[DFT (r2SCAN)] BaAu2Sn (R-3m): D(E_F) = 0.35 per eV per atom
[DFT (r2SCAN)] tetragonal AlCrY2C (P4/mmm): ratio of absorption cross-section to particle volume for a small sphere suspended in water at wavelengths of 400 to 700 nm = 14 μm²/μm³, ratio of absorption cross-section to particle volume for a small sphere suspended in water at wavelengths of 700 to 1350 nm = 5.3 μm²/μm³
[BLYP] skutterudite IrAs3: elastic tensor component C33 = 216 GPa, elastic tensor component C44 = 72.8 GPa, elastic tensor component C66 = 72.8 GPa
[DFT (PBEsol)] tetragonal TiSiO4 (I41/a), uniaxial strain ε = +3% along [110]: calculated VBM–CBM gap = 2.40 eV
[r2SCAN+rVV10] orthorhombic HgSe (Pmmn): perceptual lightness L* = 67, CIE a* = 0.00, CIE b* = 2, C* value in CIELAB color space = 2
[DFT (r2SCAN)] alpha-PbO2-type MgF2: electric field gradient V_zz at Mg = -0.33 ×10²¹ V/m², EFG asymmetry parameter η at the Mg site = 0.09, unsigned quadrupole coupling constant (QCC) of Mg = 1.59 MHz, Mg NQR frequency ν_NQR (highest line) = 0.476 MHz, electric field gradient V_zz at F = -4.75 ×10²¹ V/m², EFG asymmetry parameter η at the F site = 0.49; vs experiment: MgF2 (P42/mnm): field gradient asymmetry = 0.32 (for Mg, at the Mg site, by nuclear magnetic resonance, on a powder), quadrupole coupling = 3.51 MHz (for Mg, for ²⁵Mg, by nuclear magnetic resonance, on a powder)
[DFT (r2SCAN)] ScZr3N (P21/c): Drude plasma frequency = 1.74 eV, Fermi-surface rms average of v_F = 1.63 ×10⁵ m/s, product of electrical resistivity ρ and carrier mean free path λ = 28.6 ×10⁻¹⁶ Ω m², minimum plasma frequency = 1.48 eV, ω_p,max = 2.08 eV, product of resistivity and electron mean free path along the most favourable axis = 21.3 ×10⁻¹⁶ Ω m²
[rVV10] FeCo3Ni3 (P63/m), -3.6% biaxial strain in the (0001) plane: magnetic moment per atom = 1.30 μB/atom
[hybrid DFT (HSE06)] rhombohedral Tl2LiCsBr8 (R32): calculated VBM–CBM gap = 2.76 eV
[r2SCAN+U] BaSr2Mn2Si4O14 (C2), at 300 K: median heat-carrier MFP = 39 nm, median phonon group velocity (heat-carrying modes) = 3.2 km s⁻¹, κ-weighted median phonon relaxation time = 10 ps
[r2SCAN+rVV10] monoclinic V2GaTe4 (C2/m): electric field gradient V_zz at Ga = 1.23 ×10²¹ V/m², EFG asymmetry parameter η at the Ga site = 0.20, unsigned quadrupole coupling constant (QCC) of Ga = 5.11 MHz, Ga NQR frequency ν_NQR (highest line) = 2.57 MHz, electric field gradient V_zz at V = -1.93 ×10²¹ V/m², EFG asymmetry parameter η at the V site = 0.99
[SevenNet-l3i5 (machine-learned potential)] tetragonal Zn4Pt2Sr (P42/mnm) (remark: without LO-TO splitting): top zone-centre optical mode = 182 cm⁻¹